DFT results

marcasite-type ruthenium diantimonide | r2SCAN+D3 | computed direct gap Eg^dir: 0.61 eV; vs experiment: smallest direct gap = 0.79 eV (orthorhombic marcasite-type, single crystal, along c, infrared reflectivity)
Ge2O3 (space group R-3c) | HSE06 | computed direct gap Eg^dir: 3.50 eV | volumetric mass density: 3.72 g/cc | E_hull (compound itself excluded from the hull): 74 meV/atom
Ni(ClO4)2 (space group R-3) | HSE06 | computed direct gap Eg^dir: 5.66 eV
K2NaVBr6 (space group Fm-3m) | HSE06 | computed direct gap Eg^dir: 2.61 eV
monoclinic K₂Mo₂O₅(C₂O₄)₂·2H₂O (space group P2₁/c) | HSE06 | computed direct gap Eg^dir: 4.16 eV | computed SOC-corrected band gap: 4.15 eV
KCdAu3(CN)6 (space group P312) | r2SCAN | computed direct gap Eg^dir: 2.39 eV | computed SOC-corrected band gap: 2.10 eV
cubic Fr₂KTbI₆ (space group Fm3̄m) | HSE06 (remark: 4f levels left out) | computed direct gap Eg^dir: 4.34 eV | computed SOC-corrected band gap: 4.09 eV | computed direct gap Eg,dir with spin-orbit coupling included: 4.09 eV
LiPaF6 (space group R-3) | HSE06 | computed direct gap Eg^dir: 6.69 eV | computed SOC-corrected band gap: 6.43 eV | computed direct gap Eg,dir with spin-orbit coupling included: 6.43 eV
BaSi2-type barium digermanide | HSE06 | computed direct gap Eg^dir: 1.15 eV; vs experiment: band gap = 1.0 eV (orthorhombic)
Rb2LiCoH6 (space group P-3m1) | HSE06 | computed direct gap Eg^dir: 4.69 eV | computed SOC-corrected band gap: 4.61 eV
Sr3CaRhO6 (space group R-3c) | HSE06 | computed direct gap Eg^dir: 1.51 eV
monoclinic CuTi₆Nb₃O₂₀ (space group C2) | HSE06 | computed direct gap Eg^dir: 1.24 eV | computed SOC-corrected band gap: 1.20 eV | volumetric mass density: 4.42 g/cc | E_hull (compound itself excluded from the hull): 36 meV/atom
monoclinic SrHI₃O₉ (space group P2₁/c) | HSE06 | computed direct gap Eg^dir: 4.75 eV
monoclinic W(BO₃)₂ (space group C2/m) | HSE06 | computed direct gap Eg^dir: 2.97 eV | computed SOC-corrected band gap: 2.93 eV | computed direct gap Eg,dir with spin-orbit coupling included: 2.93 eV
orthorhombic C₄H₆O₂N₄ (space group Cmcm) | HSE06 | computed direct gap Eg^dir: 6.56 eV
triclinic Al₂Te₄O₁₁ (space group P1) | HSE06 | computed direct gap Eg^dir: 4.32 eV